We ran r²SCAN+SOC on Ti₃VAl₂ intermetallic (Cmmm, No. 65) and found that its V orbital moment for magnetization along the b axis is -0.014 Bohr magnetons and its orbital contribution to the V magnetic moment with spins oriented along the c axis is -0.014 Bohr magnetons. When C₁₂H₁₁CuIN₃O (P1̄, No. 2) is calculated with r²SCAN+rVV10, the calculated Eg is 1.73 eV. When cesium copper beryllium sulfide (CsCuBeS₂) (Cmme, No. 67) is calculated with r2SCAN meta-GGA, the magnitude of the Cu quadrupole coupling constant is 57.1 MHz, the Cu NQR frequency ν_NQR (highest line) is 28.9 MHz, the principal component of the electric field gradient at the beryllium site is -0.045 ×10²¹ V/m², the asymmetry parameter of the electric field gradient at Be is 0.39, the magnitude of the Be quadrupole coupling constant is 0.058 MHz and the Be NQR frequency ν_NQR (highest line) is 0.030 MHz. We ran r2SCAN meta-GGA on NiPS (Pmn21) and found that its calculated Eg is 0.00 eV. When EuTiSbO6 (P312) is calculated with r2SCAN meta-GGA, the calculated smallest direct band-gap energy Eg,dir is 0.62 eV and the calculated Eg (with SOC) is 0.53 eV. When the point defect Liᵢ in Y₆SeO₁₂ (R3̄, No. 148) (μi fixed by the host's decomposition phases) is calculated with r²SCAN with HSE06 band edges (remark: further charges may be stable), the formation energy (charge +1, Fermi level at VBM) is -0.59 eV. When BaAg₂GeSe₂S₂ (C2, No. 5) is calculated with r²SCAN+rVV10, the principal component of the electric field gradient at the germanium site is 1.80 ×10²¹ V/m², the asymmetry parameter of the electric field gradient at Ge is 0.22, the magnitude of the Ge quadrupole coupling constant is 8.51 MHz, the Ge NQR frequency ν_NQR (highest line) is 1.41 MHz, the principal component of the electric field gradient at the selenium site is 28.8 ×10²¹ V/m² and the asymmetry parameter of the electric field gradient at Se is 0.65. We ran r2SCAN meta-GGA on Zr4As3P (R-3m) and found that its unscreened Drude plasma frequency ħω_p is 4.40 eV, its smallest eigenvalue of the unscreened plasma frequency tensor is 2.98 eV, its lowest plasmon energy is 18.53 eV, its opaque-surface solar absorptance α_sol is 44 %, its visible light transmittance of a 10 nm film is 36 % and its width of the hyperbolic region is 0.00 eV. We ran r²SCAN+SOC on AuInSnSe3 (Cmcm) (remark: The undoped crystal's own electrons and holes change the coefficient by 10 μV/K or more up to 10¹⁹ per cm³ at 600 K and up to 10¹⁹ at 900 K, and the second set's often at heavier doping and lower temperature too. Those values hang on the gap, and on giving electrons and holes the same relaxation time. r2SCAN usually makes a gap too narrow. HSE06 gives these bands a gap of 0.63 eV) and found that its intrinsic conductivity per unit relaxation time (σ/τ) at T = 300 K is 0.0025 ×10¹⁸ per Ω m s, its intrinsic conductivity per unit relaxation time (σ/τ) at T = 600 K is 0.21 ×10¹⁸ per Ω m s and its intrinsic conductivity per unit relaxation time (σ/τ) at T = 900 K is 1.2 ×10¹⁸ per Ω m s. We ran SevenNet-0 (machine-learned potential) on Nb (R-3m) and found that its atomic volume is 19.0 Å³ per atom. As measured, Nb (Im-3m) has a volume of 18.56 Å³/atom (diffraction). When p-type transport in gallium aluminum phosphide (Ga₃AlP₄) (P4̄3m, No. 215) is calculated with HSE06+SOC, the 600 K Seebeck coefficient when doped to 1e+18 carriers per cubic centimeter is 637 uV/K, the 600 K Seebeck coefficient when doped to 1e+19 carriers per cubic centimeter is 439 uV/K, the 600 K Seebeck coefficient when doped to 1e+20 carriers per cubic centimeter is 248 uV/K and the 600 K Seebeck coefficient when doped to 1e+21 carriers per cubic centimeter is 89 uV/K. When Cs₂B₂S₇ (C2/c, No. 15) is calculated with r²SCAN+rVV10, the mh at 11° to the (100) plane normal is 5.5 mₑ, the hole eff. mass (b direction) is 8.6 mₑ and the hole eff. mass (11° from c) is 9.0 mₑ. We ran r2SCAN meta-GGA on Cu2ZnInSe4 (I-42m) and found that its shear modulus μ is 21.4 GPa, its Young modulus is 57.9 GPa, its Poisson coefficient is 0.35, its mass per unit volume is 5.63 g cm⁻³, its B is 65.2 GPa and its AU is 0.96. When monolayer ZrSe3 on Bi(01-12) is calculated with r²SCAN+rVV10 with HSE06 band edges (remark: the sheet didn't stay whole; this method failed a lab check: a barrier's change between two contacts, against spectra), the n-type SBH is 0.751 eV and the p-type SBH is 0.473 eV. When Zn3InGaO6 (R3m) (at 600 K) is calculated with r2SCAN meta-GGA, the single-grain lattice thermal conductivity κl (a axis, 100 nm grain) is 7.9 W/(m K), the grain-interior phonon thermal conductivity parallel to b at 100 nm grain size is 7.9 W/(m K) and the κL along c in a single 100 nm grain is 3.3 W/(m K). We ran DFT (PBEsol) on Al₅P₃NSb (R3m, No. 160) (remark: without LO-TO splitting) and found that its highest Γ-point phonon frequency is 656 cm⁻¹.